Q: What does r²SCAN give for Sr4PdTi3O12 in P-1?
A: The C_v(50 K) is 68 J/(mol K), the C_v(100 K) is 182 J/(mol K), the C_v(200 K) is 328 J/(mol K), the C_v(298 K) is 398 J/(mol K), the C_v(600 K) is 468 J/(mol K) and the C_v(1000 K) is 488 J/(mol K).

Task: estimate the r²SCAN result for KCs2F4 in No. 139.
Answer: energy above the convex hull 112 meV per atom, crystal binding energy relative to isolated atoms 3.24 eV/atom, DOS(E_F) 1.17 per eV per atom, unrenormalised electronic heat capacity coefficient 19.39 mJ/(mol K²) and crystal density 3.65 g/cm3

Q: What does r²SCAN give for CuSc8Se3 in No. 6?
A: The energy above the convex hull is 5 meV per atom, the crystal binding energy relative to isolated atoms is 4.61 eV/atom, the DOS(E_F) is 0.79 per eV per atom, the unrenormalised electronic heat capacity coefficient is 22.3 mJ/(mol K²) and the crystal density is 4.43 g/cm3.

Q: What does PBEsol+DMFT give for Pt4WMo in No. 47 (1 + 1 superlattice)?
A: The electronic specific heat coefficient C_el/T is 8.562 mJ/(mol K²).

Task: estimate the r²SCAN result for SrCaGa2Sn2 in P63/mmc.
Answer: energy above the convex hull 47 meV per atom, crystal binding energy relative to isolated atoms 3.27 eV/atom, DOS(E_F) 0.24 per eV per atom, unrenormalised electronic heat capacity coefficient 3.36 mJ/(mol K²), crystal density 5.14 g/cm3 and E_form (SOC) -0.592 eV/atom

Task: estimate the r²SCAN result for Sc3LiS4 in No. 65.
Answer: energy above the convex hull 0.0 meV per atom, crystal binding energy relative to isolated atoms 5.28 eV/atom, DOS(E_F) 0.36 per eV per atom, unrenormalised electronic heat capacity coefficient 6.80 mJ/(mol K²) and crystal density 3.19 g/cm3

Q: What does r²SCAN give for Sn3InAg4Sr2 in No. 115?
A: The energy above the convex hull is 17 meV per atom, the crystal binding energy relative to isolated atoms is 3.09 eV/atom, the DOS(E_F) is 0.42 per eV per atom, the unrenormalised electronic heat capacity coefficient is 9.8 mJ/(mol K²), the crystal density is 7.06 g/cm3 and the E_form (SOC) is -0.371 eV/atom.

Q: What does r²SCAN give for Pt12ScY3 in No. 123?
A: The energy above the convex hull is 4 meV per atom, the crystal binding energy relative to isolated atoms is 6.35 eV/atom, the DOS(E_F) is 0.72 per eV per atom, the unrenormalised electronic heat capacity coefficient is 27.2 mJ/(mol K²), the crystal density is 16.36 g/cm3 and the E_form (SOC) is -1.026 eV/atom.

Q: What does r2SCAN, harmonic, at constant volume give for spinel-type MoLi2O4?
A: The C_v (r2SCAN, harmonic, T = 298 K) is 130.9 J/(mol K).
Measurements on MoLi2O4 (R-3) find a heat capacity of 132.4 J/(mol K) (298.15 K, low-temperature calorimetry).

Q: What does r²SCAN give for Na3Np2ZrS6 in C2/m?
A: The energy above the convex hull is 27 meV per atom, the crystal binding energy relative to isolated atoms is 4.79 eV/atom, the DOS(E_F) is 0.27 per eV per atom, the unrenormalised electronic heat capacity coefficient is 7.8 mJ/(mol K²), the crystal density is 5.05 g/cm3 and the E_form (SOC) is -1.811 eV/atom.

Q: What does r²SCAN give for NiCe3S6 in No. 36?
A: The energy above the convex hull is 54 meV per atom, the crystal binding energy relative to isolated atoms is 5.32 eV/atom, the DOS(E_F) is 1.41 per eV per atom, the unrenormalised electronic heat capacity coefficient is 33.3 mJ/(mol K²) and the crystal density is 4.62 g/cm3.

Task: estimate the r²SCAN result for M-NbYO4.
Answer: C_v(50 K) 14.4 J/(mol K), C_v(100 K) 46.2 J/(mol K), C_v(200 K) 90.0 J/(mol K), C_v(298 K) 113.4 J/(mol K), C_v(600 K) 138.0 J/(mol K) and C_v(1000 K) 145.2 J/(mol K)

Task: estimate the r2SCAN+rVV10 result for a-Si0.18As0.19Sb0.05Se0.58 (remark: a learned potential made the glass).
Answer: vibrational entropy S_vib at 300 K 4.57 k_B per atom and E_ZPE 33.4 meV per atom

Task: estimate the r²SCAN result for Al2AgIr2CoTi2 in No. 115.
Answer: energy above the convex hull 100 meV per atom, crystal binding energy relative to isolated atoms 5.51 eV/atom, DOS(E_F) 0.56 per eV per atom, unrenormalised electronic heat capacity coefficient 10.56 mJ/(mol K²), crystal density 10.13 g/cm3 and E_form (SOC) -0.706 eV/atom

Q: What does r²SCAN give for Sn4Pd in No. 68?
A: The energy above the convex hull is 55 meV per atom, the crystal binding energy relative to isolated atoms is 3.58 eV/atom, the DOS(E_F) is 0.32 per eV per atom, the unrenormalised electronic heat capacity coefficient is 3.75 mJ/(mol K²), the crystal density is 8.00 g/cm3 and the E_form (SOC) is -0.142 eV/atom.
In the lab, Sn4Pd (Ccce) shows a formation enthalpy of -135 kJ/mol. In the lab, Sn4Pd (Aea2) shows a Sommerfeld coefficient of 7 mJ/(mol K²) (at low temperatures, by relaxation calorimetry, on a single crystal).

Task: estimate the PBEsol+DMFT result for CoIrTa in No. 194.
Answer: electronic specific heat coefficient C_el/T 6.090 mJ/(mol K²)

Task: estimate the PBEsol+DMFT result for a (10-11)-oriented Pd3Co2 surface in No. 166 (4.6 Å film).
Answer: electronic specific heat coefficient C_el/T 136.05 mJ/(mol K²)

Q: What does r2SCAN, harmonic give for RhTi9Sc8B36 in No. 166?
A: The edge wavenumber ratio ν_high/ν_low for the first gap in the r2SCAN lattice vibration spectrum (1 in the absence of a gap) is 1.07, the vibrational zero-point energy at the r²SCAN level is 97.1 meV per atom and the r2SCAN vibrational entropy at 298 K is 567 J/(mol K).

Q: What does r2SCAN+rVV10 give for HfTa2Te6 in C2/m?
A: The energy above the convex hull is 41 meV per atom, the crystal binding energy relative to isolated atoms is 4.84 eV/atom, the DOS(E_F) is 0.51 per eV per atom, the unrenormalised electronic heat capacity coefficient is 10.89 mJ/(mol K²), the crystal density is 8.53 g/cm3 and the E_form (SOC) is -0.568 eV/atom.

Task: estimate the r2SCAN+U result for Ni4CdCs5F15 in No. 194.
Answer: C_v(50 K) 168 J/(mol K), C_v(100 K) 335 J/(mol K), C_v(200 K) 500 J/(mol K), C_v(298 K) 560 J/(mol K), C_v(600 K) 605 J/(mol K) and C_v(1000 K) 618 J/(mol K)

Task: estimate the PBEsol+DMFT result for a (0001) slab of Fe (about 8 Å thick, with Ag for the outermost Fe).
Answer: electronic specific heat coefficient C_el/T 6.352 mJ/(mol K²)

Q: What does r²SCAN give for FeScC2 in No. 38?
A: The energy above the convex hull is 74 meV per atom, the crystal binding energy relative to isolated atoms is 6.24 eV/atom, the DOS(E_F) is 0.33 per eV per atom, the unrenormalised electronic heat capacity coefficient is 3.08 mJ/(mol K²) and the crystal density is 4.87 g/cm3.

Task: estimate the r²SCAN result for TiMg2Y3S8 in No. 166.
Answer: C_v(50 K) 64 J/(mol K), C_v(100 K) 176 J/(mol K), C_v(200 K) 284 J/(mol K), C_v(298 K) 316 J/(mol K), C_v(600 K) 340 J/(mol K) and C_v(1000 K) 346 J/(mol K)

Q: What does r²SCAN give for Ba3Cu2Sc2O5S2 in I4/mmm?
A: The phonon contribution to the entropy (T = 50 K) is 50 J/(mol K), the phonon contribution to the entropy (T = 100 K) is 143 J/(mol K), the phonon contribution to the entropy (T = 200 K) is 300 J/(mol K), the phonon contribution to the entropy (T = 298 K) is 416 J/(mol K), the phonon contribution to the entropy (T = 600 K) is 641 J/(mol K) and the phonon contribution to the entropy (T = 1000 K) is 816 J/(mol K).

Q: What does PET-OMat, harmonic, on a structure that the potential relaxed and DFT didn't give for Ti5W3In2 in P4/mmm?
A: The ω_upper/ω_lower of the lowest phonon gap (MLIP, 1 if none) is 1, the vibrational zero-point energy calculated with a machine learning force field is 31.2 meV per atom and the MLIP vibrational entropy S_vib at 298 K is 329 J/(mol K).

Q: What does PBEsol+DMFT give for Al3Co4Ge in No. 123?
A: The electronic specific heat coefficient C_el/T is 22.312 mJ/(mol K²).

Q: What does PBEsol+DMFT give for SnNi6Ca2C in No. 166 (+1.2% biaxial strain in the (0001) plane)?
A: The electronic specific heat coefficient C_el/T is 19.41 mJ/(mol K²).

Task: estimate the r2SCAN+rVV10 result for Tl6SeI4 in No. 128.
Answer: phonon contribution to the entropy (T = 50 K) 210 J/(mol K), phonon contribution to the entropy (T = 100 K) 377 J/(mol K), phonon contribution to the entropy (T = 200 K) 561 J/(mol K), phonon contribution to the entropy (T = 298 K) 669 J/(mol K), phonon contribution to the entropy (T = 600 K) 860 J/(mol K) and phonon contribution to the entropy (T = 1000 K) 1000 J/(mol K)
When Tl6SeI4 (P4/mnc) is measured, the standard entropy is 671 J/(mol K) (298 K, EMF).

Q: What does r2SCAN+U give for CuIrTeO6 in C2/c?
A: The energy above the convex hull is 96 meV per atom, the DOS(E_F) is 0.30 per eV per atom, the unrenormalised electronic heat capacity coefficient is 6.39 mJ/(mol K²), the crystal density is 7.82 g/cm3 and the E_form (SOC) is -0.941 eV/atom.

Q: What does r2SCAN+rVV10 give for amorphous Ge40S32Se28 (remark: a learned potential made the glass)?
A: The vibrational entropy S_vib at 300 K is 4.26 k_B per atom and the E_ZPE is 33.8 meV per atom.

Task: estimate the r²SCAN result for Au2La3 in No. 12.
Answer: energy above the convex hull 78 meV per atom, crystal binding energy relative to isolated atoms 4.39 eV/atom, DOS(E_F) 1.01 per eV per atom, unrenormalised electronic heat capacity coefficient 11.85 mJ/(mol K²), crystal density 8.75 g/cm3 and E_form (SOC) -0.687 eV/atom

Task: estimate the PBEsol+DMFT result for TiCu2Te3 in No. 11.
Answer: electronic specific heat coefficient C_el/T 2.376 mJ/(mol K²)